Experimental results

Measurements on C2H3 (R-3m, hexagonal axes, Z = 24, 238 K, diffraction) yield a unit cell volume of 1069 Å³.
By experiment, one obtains for Li6CoCl8 (Fm-3m, Z = 4, powder, X-ray diffraction) a unit cell volume of 1085 Å³.
Measurements on La2CuO4 (Cmce, Z = 4, powder X-ray diffraction) yield a unit cell volume of 384 Å³.
By experiment, one obtains for CsH (rocksalt, Fm-3m, Z = 4) a unit cell volume of 260.7 Å³.
Measurements on RbC6Br4O2 (P212121, Z = 4, 100 K, diffraction) yield a unit cell volume of 1024 Å³.
By experiment, one obtains for SiP2 (Pbam, Z = 8) a unit cell volume of 484.2 Å³.
Measurements on AlAsO4 (P3221, 18 atoms per cell, 293 K, X-ray diffraction) yield a unit cell volume of 245.4 Å³.
Measurements on C4H6O3N6 (C2/c, Z = 4, 100 K, diffraction) yield a unit cell volume of 741.5 Å³.
By experiment, one obtains for TmCuB5O10 (Iba2, 68 atoms per cell, diffraction) a unit cell volume of 665.2 Å³.
Measurements on HoAu4 (I4/m, Z = 2, diffraction) yield a unit cell volume of 184.8 Å³.
By experiment, one obtains for PtTe2 (CdI2 type (C6), P-3m1, Z = 1) a unit cell volume of 72.41 Å³.
By experiment, one obtains for SnO2 (P42/mnm, Z = 2, powder, room-temperature XRD) a unit cell volume of 71.61 Å³.
By experiment, one obtains for CdBi2O6 (P321, 27 atoms per cell, diffraction) a unit cell volume of 376.1 Å³.
By experiment, one obtains for NaH2C3SCl2O4 (P21/c, Z = 4, 153 K, diffraction) a unit cell volume of 692.5 Å³.
By experiment, one obtains for SrTe (rock salt, Fm-3m, Z = 4) a unit cell volume of 294.1 Å³.
Measurements on PrMg2 (Fd-3m, 24 atoms per cell) yield a unit cell volume of 657.6 Å³.
By experiment, one obtains for Rb3V5O14 (P31m, Z = 1, 293 K, diffraction) a unit cell volume of 347.2 Å³.
By experiment, one obtains for Na2CoPO4F (Pbcn, 72 atoms per cell, 298 K, diffraction) a unit cell volume of 846.2 Å³.
Measurements on Bi5IO7 (Ibca, Z = 8, diffraction) yield a unit cell volume of 2001 Å³.
Measurements on Th2Fe17 (R-3m, hexagonal axes, Z = 3) yield a unit cell volume of 793.2 Å³.
Measurements on Na2ZnSnS4 (tetragonal, I-4, Z = 2) yield a unit cell volume of 384 Å³.
By experiment, one obtains for MgO (periclase, Fm-3m, Z = 4, powder, from sulfate calcined at 1200-1500 C, 30 nm crystallites) a unit cell volume of 74.67 Å³.
By experiment, one obtains for C3H10N2Cl2 (P21/c, 68 atoms per cell, 173 K, diffraction) a unit cell volume of 663.6 Å³.
By experiment, one obtains for Sc2Co21B6 (W2Cr21B6 type (tau), Fm-3m, Z = 4) a unit cell volume of 1172 Å³.